Calculated properties

Task: estimate the HSE06 result for rhombohedral CaZrSb₂ (calcium zirconium antimonide) (space group R3̄m, rhombohedral).
Answer: calculated Eg 0.0 eV

Q: What does TASK give for monoclinic CaFeOSe (space group P2₁, monoclinic)?
A: The calculated Eg is 1.3 eV.
Experimentally, CaFeOSe (orthorhombic layered, corner-shared FeSe2O2 tetrahedra, Pnma) has a band gap of 1.83 eV (single crystal, 300 K, single-crystal optical absorption).

Q: What does HSE06 give for rhombohedral C₃La₂N₆ (space group R3̄c, rhombohedral)?
A: The calculated Eg is 4.9 eV.

Task: estimate the HSE06 result for rhombohedral Al₁₁H₂KO₁₈ (space group R3̄m, rhombohedral).
Answer: calculated Eg 6.4 eV

Q: What does HSE06 give for tetragonal Pb₂ZnWO₆ (lead zinc tungsten oxide) (space group I4/m, tetragonal) (external pressure of 12 GPa)?
A: The calculated Eg is 3.3 eV.

Q: What does r2SCAN give for Zr2Fe3Ir (space group R-3m)?
A: The calculated Eg is 0.0 eV.

Q: What does r2SCAN0 give for triclinic C₈H₁₄O₄ (space group P1, triclinic) ((010) biaxial strain, ε = -0.5%) (remark: doubtful: the cell may not be fully relaxed)?
A: The calculated Eg is 7.9 eV.

Q: What does HSE06 give for monoclinic AgVBr₄ (silver vanadium bromide) (space group C2/c, monoclinic)?
A: The calculated Eg is 1.9 eV.

Q: What does r2SCAN+D3(BJ) give for rhombohedral Ba-Ca-Cu-Ga compound BaCa₂Cu₂Ga₂ (space group R3̄m, rhombohedral)?
A: The calculated Eg is 0.0 eV.

Task: estimate the HSE06 result for orthorhombic LiCe₂NiS₅ (lithium cerium nickel sulfide) (space group Cmc2₁, orthorhombic).
Answer: calculated Eg 0.1 eV

Q: What does HSE06 give for triclinic Ba₈CaO₂₄Sr₃W₄ (space group P1̄, triclinic)?
A: The calculated Eg is 4.4 eV.

Q: What does HSE06 give for trigonal Ge₂O₆Pb (space group P3̄1m, trigonal)?
A: The calculated Eg is 1.6 eV.

Task: estimate the HSE06 result for tetragonal AcLiOTe (space group P4/nmm, tetragonal).
Answer: calculated Eg 3.1 eV

Task: estimate the HISS+SOC result for Ti2WSi2 (space group P4/mbm).
Answer: calculated Eg 0.0 eV

Q: What does HSE06 give for monoclinic Pb₃Hg₂S₅ (lead mercury sulfide) (space group C2/m, monoclinic)?
A: The calculated Eg is 0.9 eV.

Q: What does HSE06 give for Ti3Fe8Sn (space group R3m)?
A: The calculated Eg is 0.0 eV.

Q: What does GW (G₀W₀@HSE06) give for tetragonal CdHg₂ZnTe₄ (cadmium mercury zinc telluride) (space group P4̄m2, tetragonal) ((110) biaxial strain, ε = -1%)?
A: The calculated Eg is 0.9 eV.

Task: estimate the r2SCAN result for monoclinic SrN₆ (strontium nitride) (space group P2₁/m, monoclinic).
Answer: calculated Eg 4.3 eV

Q: What does PBEsol give for tetragonal K₃VO₄ (potassium vanadium oxide) (space group I4̄2m, tetragonal) ((001) biaxial strain, ε = -2%)?
A: The calculated Eg is 3.8 eV.

Q: What does HSEsol give for orthorhombic Cr₂O₄Si (space group Fddd, orthorhombic)?
A: The calculated Eg is 3.9 eV.

Task: estimate the HSE06 result for Gd3S4 (space group I-43d).
Answer: calculated Eg 0.0 eV

Task: estimate the r2SCAN result for orthorhombic BeHgPbSe₄ (beryllium mercury lead selenide) (space group Aem2, orthorhombic).
Answer: calculated Eg 0.0 eV

Q: What does PBEsol give for rhombohedral ordered Sn₀.₇₅Ge₀.₂₅Te (space group R3m, rhombohedral) (remark: doubtful: the gap is so narrow that the bands may be crossed or inverted)?
A: The calculated Eg is 0.1 eV.

Task: estimate the r2SCAN+rVV10 result for Ag7SbTe6 (space group R3).
Answer: calculated Eg 0.0 eV

Q: What does HSE06 give for orthorhombic LiO₅TeV (space group P2₁2₁2₁, orthorhombic)?
A: The calculated Eg is 4.0 eV.

Q: What does HSE06 give for orthorhombic TlTaS₃ (thallium tantalum sulfide) (space group Pnma, orthorhombic)?
A: The calculated Eg is 1.1 eV.
When it is measured, the band gap is 0.78 eV (chain structure of edge-sharing double octahedra, powder, optical measurement).

Task: estimate the DD-PBE0 result for monoclinic YScIn₂N₄ (yttrium scandium indium nitride) (space group C2/m, monoclinic) ((001) biaxial strain, ε = -1.2%).
Answer: calculated Eg 2.8 eV

Task: estimate the QSGW result for trigonal GaGeSe (space group P3̄m1, trigonal).
Answer: calculated Eg 1.6 eV

Task: estimate the PBEsol result for CuGaI4 (space group I-4) (on the lattice of CuAlI4).
Answer: calculated Eg 1.7 eV

Task: estimate the PBE0 result for orthorhombic CoAlF₅ (cobalt aluminum fluoride) (space group Immm, orthorhombic).
Answer: calculated Eg 6.0 eV

Q: What does r2SCAN give for Y4ScAl2 (space group R-3m)?
A: The calculated Eg is 0.0 eV.

Task: estimate the HSE12s result for orthorhombic Ge₅Ni₂SiSr₂ (space group Amm2, orthorhombic).
Answer: calculated Eg 0.0 eV